DFT results

| compound | symmetry | system | method | remark | result | experiment |
|---|---|---|---|---|---|---|
| ordered Y3CSe1.5S0.5 | C2/m | - | DFT (r2SCAN) | - | ρλ product along the least favorable axis 33.6 ×10⁻¹⁶ Ω m² | - |
| CaSiN2 | Pbca | - | MS2 | - | atomic volume 12.0 Å^3/atom | volume = 12.11 Å³/atom (150 K, diffraction) |
| PbCd4S3Se2 | C2/m | Mn substituting for Cd (next to 3 S and 3 Se), 1 in 12 | DFT (PBEsol) | - | substitution energy E_sub 0.51 eV | - |
| Na8Bi2Se | Immm | - | r2SCAN+rVV10 | - | average volume of sodium atoms by Bader partitioning 11.6 Å3; average volume of bismuth atoms by Bader partitioning 75.1 Å3; average volume of selenium atoms by Bader partitioning 58.7 Å3 | - |
| FrMnP | P4/nmm | - | r2SCAN+rVV10 | - | electron effective mass 0.35 m0 | - |
| Nb2GaP | R-3m | with the lattice vectors of Zr2GaP | DFT (r2SCAN) | - | lowest optical phonon frequency at Γ (imaginary shown as negative) 120.2 1/cm; phonon-limited basal-plane resistivity at 300 K 90.75 μΩ-cm; phonon resistivity ρph parallel to c at T = 300 K 90.16 μΩ-cm; EPC constant λ 1.487; 300 K electron mean free path 1.562 nm | - |
| emplectite BiCuS2(001) grown on orthorhombic InSbS3(001) | - | - | r2SCAN+rVV10 with HSE06 band edges | - | hole barrier from BiCuS2 into InSbS3 0.67 eV | - |
| ErAgW2O8 | C2/m | - | DFT (r2SCAN) | - | highest phonon frequency ω_max 966 1/cm; maximum longitudinal phonon frequency at the Gamma point 962 1/cm; mean vibrational frequency 361 1/cm; Debye characteristic temperature from the first moment of the phonon spectrum 692 K; largest phonon band gap 36 1/cm; energy of zero-point lattice vibrations 67.0 meV atom⁻¹ | - |
| Li2HfO3 | C2/c | hydrogen at an interstitial site | DD-RSH-CAM | - | ε(+/−) − Ev 5.63 eV; Ec − ε(+/−) 2.04 eV | - |
| Mg6ZnGa5 | Cmmm | - | DFT (r2SCAN) | - | Im ε_inter at ħω = 3 eV 11; Im ε_inter at ħω = 5 eV 2.0 | - |
| Sr2V2O7(001) surface | P-1 | O-terminated, with O and SrO beneath, from the bulk band edges | DFT (r2SCAN) | - | VBM depth below vacuum 6.67 eV | - |
| antiferrodistortive SrTiO3 | - | aluminum-on-titanium substitution | hybrid DFT (HSE06) | sensitive to the host's soft mode; the perfect host can distort, which the reference lacks | metastable ε(+/0) − Ev 0.36 eV; metastable Ec − ε(+/0) 3.03 eV; metastable ε(0/−) − Ev 0.34 eV; metastable Ec − ε(0/−) 3.05 eV | - |